compound	space group	case	functional	remark	result	measured
Sr3CaSe4	#65	-	r²SCAN and r²SCAN+rVV10	-	total (electronic + ionic) dielectric constant 10.5	-
Ti3InN	#221	-	DFT-PBEsol	-	computed energy separation between the highest filled and lowest empty states 0.000 eV	-
Zr8NiCu3	#123	-	DFT (r2SCAN)	-	C_abs/V of a small sphere in water (400–700 nm) 14 μm²/μm³; C_abs/V of a small sphere in water (700–1350 nm) 4.3 μm²/μm³	-
Ag3VS3Se	#160	-	DFT (r2SCAN)	-	minimum optical phonon frequency ω_min at the Γ point (imaginary modes negative) 35.74 cm⁻¹; average κ_L at 300 K 1.715 W/m·K; κ_ph(300 K) perpendicular to the c axis 1.706 W/m·K; lattice thermal conductivity in the c direction at 300 K 1.733 W/m·K; direction-averaged lattice contribution to the thermal conductivity at 300 K with every element isotopically pure 1.716 W/m·K	-
ZnC2O4·4H2O	#152	-	hybrid DFT (HSE06)	-	computed min. direct gap 5.21 eV; computed band gap in the presence of spin-orbit coupling 5.21 eV	-
tungstenite (tungsten disulfide)	#194	-0.75% biaxial strain in the (0001) plane	DFT (LDA)	-	cell volume per atom 16.9 Å^3/atom	unstrained WS2 (P63/mmc): volume = 17.68 Å³/atom (diffraction)
La2GaSn8	P4/mmm	-	DFT (r2SCAN)	-	Fermi-level density of states g(E_F) in the presence of SOC 0.51 per eV per atom	-
SnV2O7	#205	-	r²SCAN shifted to the HSE06 gap	-	long-wavelength refractive index 1.90; high-frequency dielectric constant 3.59; real part of the complex refractive index at 589 nm 1.96; Abbe no. 20; direct absorption edge (α = 1 μm⁻¹) 4.58 eV; computed excess of the optical onset over the energy gap 0.30 eV	-
IrB (iridium monoboride)	#71	-	DFT (LDA)	-	near-Fermi-level density of states (DOS, window half-width ≈ 0.2 eV) 0.379 states/eV per atom; average band velocity magnitude at E_F 5.040 10⁵ m/s	-
GeAs2S2Te2	#25	on the lattice of GeSb2S2Te2	DFT (r2SCAN)	-	⟨d_NN⟩ 2.433 angstrom; average distance from the As site to its first coordination shell 2.914 angstrom	-
ZrSiS (zirconium silicon sulfide)	#129	-2% biaxial strain in the (110) plane	DFT-PBEsol	without LO-TO splitting	highest Γ-point phonon frequency 413 cm⁻¹	unstrained ZrSiS (tetragonal PbFCl-type, P4/nmm): highest zone-centre phonon = 347 cm⁻¹ (single crystal, 300 K, Raman spectroscopy)
CuBC4N4 (copper(I) tetracyanoborate)	#215	-3% uniaxial strain along [001]	HSEsol	-	minimum optical phonon frequency ω_min at the Γ point (imaginary modes negative) 85.04 cm⁻¹	-
CaY2Te4	#10	-	AMSET without the carriers' screening of phonons (r²SCAN's bands fitted to HSE06's, with spin-orbit coupling)	-	fraction of hole scattering due to polar phonons in the pure crystal at 600 K 98 %; best-to-worst-axis S²σ ratio at 600 K from AMSET, at the hole concentration that maximises the best-axis S²σ 1.9; maximum p-type power factor along the best axis at 600 K from AMSET 8.0 μW/(cm K²); electrical conductivity σ computed with AMSET for 10¹⁹ cm⁻³ hole doping at 600 K 27 S/cm; μ_h (p = 10¹⁹ cm⁻³, 600 K, AMSET) 17 cm²/(V s)	-
Mg2CoSn	P63/mmc	-	DFT (r2SCAN)	-	size of the spin moment per cobalt atom with spin-orbit interaction included 0.76 μ_B	-
MnNi2Rh5	#139	-	DFT (r2SCAN)	-	rigidity modulus 113 GPa; Young's modulus of elasticity 291 GPa; Poisson's ratio σ 0.28; ρ 10.9 g/cm3; K 224 GPa; universal elastic anisotropy index 0.57	-
GaAl2BP4	#25	-	DFT (r2SCAN)	-	minimum optical phonon frequency ω_min at the Γ point (imaginary modes negative) 108.3 cm⁻¹; average κ_L at 300 K 35.76 W/m·K; direction-averaged lattice contribution to the thermal conductivity at 300 K with every element isotopically pure 36.66 W/m·K	-
LaCuSe2	#14	H_i, in the growth that favours it most	r²SCAN with HSE06 band edges	-	E_f(q = +1, E_F = E_VBM) 1.05 eV; E_f(q = 0, E_F = E_VBM) 1.66 eV; E_f(q = -1, E_F = E_VBM) 2.40 eV	-
Zn2SnO4 (001) [spinel (100)] grown on Bi2O2Se (101)	-	-	r²SCAN+rVV10 with HSE06 band edges	-	E_v(film) - E_v(substrate) -1.21 eV	-
SrMo2O4(PO4)2	P21/c	element: Sr	r²SCAN, harmonic	-	lowest zone-centre optical mode frequency calculated with r2SCAN (negative if imaginary) 53 cm⁻¹; frequency of the top phonon branch at Γ at the r2SCAN level, ignoring LO-TO splitting 1133 cm⁻¹; r2SCAN frequency of the softest cell-doubling mode (imaginary shown as negative) 43 cm⁻¹; frequency of the leading phonon instability in r²SCAN (negative, 0 if no mode is unstable) 0 cm⁻¹; highest frequency in the r²SCAN phonon dispersion 1147 cm⁻¹; average phonon frequency (r2SCAN) 466 cm⁻¹	-
BaY2Se4	#63	-	hybrid DFT (HSE06)	-	computed energy band gap 1.76 eV	-
CaF2 (calcium fluoride)	#225	Na_Ca-O_F pair	DFT (r2SCAN)	-	binding energy (positive = bound) for Na_Ca′ + O_F× ⇌ (Na_Ca-O_F)′ 0.09 eV; binding energy (positive = bound) for Na_Ca′ + O_F′ ⇌ (Na_Ca-O_F)′′ -0.94 eV	-
MnAl2	#141	-	r²SCAN+SOC	-	magnetocrystalline anisotropy energy 0.022 meV per magnetic atom; κ (magnetic hardness) 0.42; theoretical (BH)_max 109 kJ/m³; spin-only saturation magnetization μ₀M_s 0.77 T	-
NiCr3O6	#148	-	r²SCAN+U	-	total magnetic moment per atom 1.00 Bohr magnetons per atom	-
MgZnHgO3	P2/m	-2% uniaxial strain along [001]	DFT-PBEsol	-	minimum optical phonon frequency ω_min at the Γ point (imaginary modes negative) 63.93 cm⁻¹	-
Ga4AlP3As2	#160	-1.5% biaxial strain in the (10-10) plane	DFT-PBEsol	doubtful	total (electronic + ionic) dielectric constant 12.8	-
Sr2BiScO6	#14	-	DFT (r2SCAN)	-	principal component of the electric field gradient at the strontium site -4.69 ×10²¹ V/m²; Sr quadrupolar asymmetry parameter η_Q 0.50; absolute value of the nuclear quadrupole coupling constant of strontium 34.6 MHz; highest ν_NQR(Sr) 5.65 MHz; principal component of the electric field gradient at the bismuth site 2.55 ×10²¹ V/m²; Bi quadrupolar asymmetry parameter η_Q 0.66	-
Ca2LaRuC4	#12	-	DFT (r2SCAN)	-	resistivity × MFP, worst axis 47.5 ×10⁻¹⁶ Ω m²	-
VAu5Ag2	#139	-	PET-OMat-S (machine-learned potential)	-	cell volume per atom 17.5 Å^3/atom	-
Pb2GdTaO6	#12	-	hybrid DFT (HSE06)	-	computed energy band gap 2.96 eV	-
Mo8CrW	P-1	-	PET-OMat-S (machine-learned potential)	-	transverse acoustic velocity v_T in polycrystalline form 3.210 km s⁻¹; Θ_D (elastic) 428.9 K	-
Sr2Ir2Zn	#71	-	DFT (r2SCAN)	-	iridium site moment 0.40 μ_B	-
V4Fe4Ir5	#87	-	DFT (r2SCAN)	-	free-carrier plasma frequency 2.75 eV; rms Fermi velocity ⟨v_F²⟩^(1/2) 2.16 ×10⁵ m/s; resistivity–mean free path product (ρλ) 15.8 ×10⁻¹⁶ Ω m²; minimum plasma frequency 2.10 eV; plasma frequency along the direction where it is highest 3.71 eV; electrical resistivity times electron mean free path (ρ·λ) for transport along the best axis 9.01 ×10⁻¹⁶ Ω m²	-